{"formula": "tetragonal ErW(CN)8·4H2O", "sg": "P4/nmm, No. 129", "xc": "DFT-HSE06", "remark": "4f levels left out", "calculated direct band gap [eV]": 2.01}
{"formula": "monoclinic MnMo2Se4 (manganese molybdenum selenide)", "sg": "C2/m, No. 12", "xc": "DFT-HSE06", "calculated direct band gap [eV]": 1.07, "calculated band-gap energy (incl. SOC) [eV]": 1.07}
{"formula": "rhombohedral Bi2MgTiO6 (bismuth magnesium titanium oxide)", "sg": "R3, No. 146", "xc": "HSEsol", "calculated direct band gap [eV]": 4.08, "calculated band-gap energy (incl. SOC) [eV]": 3.64, "calculated density [g/cm³]": 7.96, "decomposition energy (negative if stable) [meV atom⁻¹]": 13}
{"formula": "triclinic C5H10Cl4N3O2P3", "sg": "P-1, No. 2", "xc": "DFT-HSE06", "calculated direct band gap [eV]": 5.79, "calculated band-gap energy (incl. SOC) [eV]": 5.77}
{"formula": "trigonal Br2 C1 Gd1 Y1", "sg": "P3m1, No. 156", "xc": "DFT-HSE06", "calculated direct band gap [eV]": 1.35}
{"formula": "orthorhombic NaLiPbCl4 (sodium lithium lead chloride)", "sg": "Imma, No. 74", "xc": "DFT-HSE06", "calculated direct band gap [eV]": 4.77, "calculated band-gap energy (incl. SOC) [eV]": 4.06, "calculated SOC-corrected minimum direct gap [eV]": 4.32}
{"formula": "Fr2NaRuF6", "sg": "Fm-3m", "xc": "DFT-HSE06", "calculated direct band gap [eV]": 2.66}
{"formula": "Tl3CeF7", "sg": "Cm", "xc": "DFT-HSE06", "calculated direct band gap [eV]": 2.94, "calculated band-gap energy (incl. SOC) [eV]": 2.79, "calculated SOC-corrected minimum direct gap [eV]": 2.80}
{"formula": "orthorhombic F2 Fr3 I1", "sg": "Immm, No. 71", "xc": "DFT-HSE06", "calculated direct band gap [eV]": 4.74, "calculated band-gap energy (incl. SOC) [eV]": 4.36, "calculated SOC-corrected minimum direct gap [eV]": 4.36}
{"formula": "tetragonal Ga4 Sb2 Se1 Sn1", "sg": "I-42m, No. 121", "xc": "DFT-HSE06", "calculated direct band gap [eV]": 0.58}
{"formula": "monoclinic Ag6 Ge2 O7", "sg": "P21, No. 4", "xc": "DFT-HSE06", "calculated direct band gap [eV]": 1.31, "calculated band-gap energy (incl. SOC) [eV]": 1.13}
{"formula": "monoclinic Ag2 Cl1 Se1", "sg": "P21/c, No. 14", "xc": "DFT-r2SCAN", "calculated direct band gap [eV]": 0.93}
{"formula": "orthorhombic Rb3AlAs2 (rubidium aluminum arsenide)", "sg": "Ibam, No. 72", "xc": "r²SCAN+rVV10", "calculated direct band gap [eV]": 0.68}
{"formula": "tetragonal Ge1 O8 Th3", "sg": "P4/nbm, No. 125", "xc": "DFT-HSE06", "calculated direct band gap [eV]": 6.07, "calculated density [g/cm³]": 9.16, "decomposition energy (negative if stable) [meV atom⁻¹]": 24}
{"formula": "monoclinic NaBiSnS3 (sodium bismuth tin sulfide)", "sg": "P21/m, No. 11", "xc": "DFT-HSE06", "calculated direct band gap [eV]": 2.02, "calculated band-gap energy (incl. SOC) [eV]": 1.45, "calculated SOC-corrected minimum direct gap [eV]": 1.56}
{"formula": "Li3HoBi2S6", "sg": "C2/m", "xc": "DFT-HSE06", "remark": "4f levels left out", "calculated direct band gap [eV]": 2.89}
{"formula": "triclinic NaFeHfS3 (sodium iron hafnium sulfide)", "sg": "P-1, No. 2", "xc": "DFT-HSE06", "calculated direct band gap [eV]": 0.86, "calculated band-gap energy (incl. SOC) [eV]": 0.83}
{"formula": "C13H14N2O3S", "sg": "P-1", "xc": "DFT-HSE06", "calculated direct band gap [eV]": 3.34, "calculated band-gap energy (incl. SOC) [eV]": 3.32}
{"formula": "X1-Lu2SiO5", "xc": "GW (G₀W₀@r²SCAN)", "calculated direct band gap [eV]": 7.66, "VBM quasiparticle weight Z": 0.80, "quasiparticle weight at the conduction band minimum": 0.85, "calculated band-gap energy (incl. SOC) [eV]": 7.15, "calculated SOC-corrected minimum direct gap [eV]": 7.44, "measured": "Lu2SiO5 (C2/c): optical gap 6.6 eV (8 K)"}
{"formula": "triclinic MgNiW2O8 (magnesium nickel tungsten oxide)", "sg": "P1, No. 1", "xc": "r²SCAN+U", "calculated direct band gap [eV]": 3.78, "calculated band-gap energy (incl. SOC) [eV]": 3.69}
{"formula": "tetragonal AgMgInF6 (silver magnesium indium fluoride)", "sg": "P42nm, No. 102", "xc": "DFT-r2SCAN", "calculated direct band gap [eV]": 2.33}
{"formula": "Cu8Fe2O5(PO4)4", "sg": "C2", "xc": "DFT-HSE06", "calculated direct band gap [eV]": 2.38}
{"formula": "triclinic B2 Ba2 Fe2 Mg1 O18 P4", "sg": "P-1, No. 2", "xc": "DFT-HSE06", "calculated direct band gap [eV]": 4.33}
{"formula": "K2CaTiO4", "sg": "Pmn21", "xc": "DFT-HSE06", "calculated direct band gap [eV]": 5.08, "calculated band-gap energy (incl. SOC) [eV]": 5.03}